Simulation summary

DFT-r2SCAN predicts that non-crystalline (SiO₂)₀.₈₆₄(Y₂O₃)₀.₀₈(Al₂O₃)₀.₀₅₇ (remark: a learned potential made the glass) has a calculated gap with tail states of 4.948 eV.

DFT-r2SCAN predicts that ordered CuGaSe₀.₅S₁.₅ [C2, monoclinic] has a volume of 19.3 Å³ per atom.

DFT-r2SCAN gives Zn₁₁MnZr [C2/m, monoclinic] a largest spin moment within a sphere of 3.53 μB.

r²SCAN+rVV10 gives InBa₂SbSe₅ [Cmc2₁, orthorhombic] a volume of 29.9 Å³ per atom. In experiments on InBa2SbSe5 (Cmc21), the volume is 29.56 Å³/atom (153 K, diffraction).

r²SCAN+rVV10 gives C₂₀H₂₂N₂O₁₀S₂Zn [C2/m, monoclinic] a mean electron mass of 13.00 electron masses.

DFT-r2SCAN predicts that Na₂GeO₃ [Cmc2₁, orthorhombic] has a bulk modulus of 61 GPa.

DFT-r2SCAN gives Ni₅Mn₃ [Cmmm, orthorhombic] a colour CIELAB (L*) of 85, a colour CIELAB (a*) of 0.00, a colour CIELAB (b*) of 2 and a colour CIELAB (C*) of 2.

DFT-r2SCAN gives BiAu₂BaSb(100) surface [P4/nmm, tetragonal] (d_slab = 9.9 Å) a surface energy of 0.51 J/m².

DFT-r2SCAN predicts that YLaSr₂ [P4mm, tetragonal] has a states at the Fermi level of 0.74 per eV per atom.

DFT-HSE06 gives diffusion of interstitial Mn in BN [P6₃/mmc, hexagonal] (hexagonal, net charge 0, unpaired electrons: 3) a migration barrier (within the (0 0 1) plane) of 0.61 eV.

DFT-PBEsol predicts that InSnF5 [Immm] has a shear modulus (Hill average) of 9.49 GPa, a Young's modulus (Hill average) of 25.71 GPa, a Poisson's ratio (Hill average) of 0.354, a longitudinal speed of sound in a polycrystal of 3.313 km/s, a transverse speed of sound in a polycrystal of 1.574 km/s and an elastic Debye temperature of 193.1 K.

r²SCAN+D3(BJ)+SOC gives Se-site As in ordered Mg₀.₂₅Cd₀.₇₅Se₀.₂₅Te₀.₇₅ [Amm2, orthorhombic] (1 out of 4) (remark: doubtful: it includes the strain energy of another functional's geometry) a substitution energy of 2.03 eV.